We ran PBEsol0 on cubic TiS2 (space group Fd-3m) and found that its V/N is 19 A^3/atom. When TiS2 (C2/m) is measured, the volume is 39.12 Å³/atom (diffraction).

When GeNb₂SiSb₂ (space group P-4m2, no. 115) is calculated with WC, the V/N is 19 A^3/atom.

We ran r2SCAN+rVV10 on Ba₆N₃H₂I (space group P-3m1, no. 164) and found that its V/N is 26 A^3/atom.

We ran vdW-DF3-opt2 on FeGaGe (space group F-43m, no. 216) and found that its V/N is 15 A^3/atom.

We ran rVV10 on ZnPS3 (space group R-3) and found that its V/N is 20 A^3/atom.

When Nb₄VCrMn₆ (space group I4/mmm, no. 139) is calculated with PBEsol, the V/N is 13 A^3/atom.

When K2CdBr2Cl2 (space group C2/m) (-0.75% biaxial strain in the (001) plane) is calculated with r2SCAN, the V/N is 30 A^3/atom.

We ran PET-OMat-S+D3(BJ) (machine-learned potential) on C2H12F6N6Ti (space group C2/m) and found that its V/N is 10 A^3/atom.

We ran r2SCAN+rVV10 on MgCd2Se3 (space group Imm2) and found that its V/N is 28 A^3/atom.

When Ni₂BC (space group Amm2, no. 38) (1 + 1 superlattice) is calculated with SCAN, the V/N is 8 A^3/atom.

We ran r2SCAN on Y₃Pd₅Cu₂ (space group P4/mbm, no. 127) and found that its V/N is 18 A^3/atom.

We ran r2SCANh on monoclinic ZnWO₄ and found that its V/N is 11 A^3/atom. As measured, it has a volume of 11.07 Å³/atom (293 K, diffraction).

We ran r2SCAN on Ir3Ge2P2 (space group P21/c) and found that its V/N is 17 A^3/atom.

We ran r2SCAN on LiYMg₂S₄ (space group P2/m, no. 10) and found that its V/N is 19 A^3/atom.

When pyrite-type PbO₂ (+2% uniaxial strain along [111]) is calculated with r2SCAN, the V/N is 13 A^3/atom. Experimentally, unstrained PbO2 (P42/mnm) has a volume of 13.88 Å³/atom (diffraction).

We ran r2SCAN on Hf₃Pd₁₂Ag (space group P4/mmm, no. 123) and found that its V/N is 16 A^3/atom.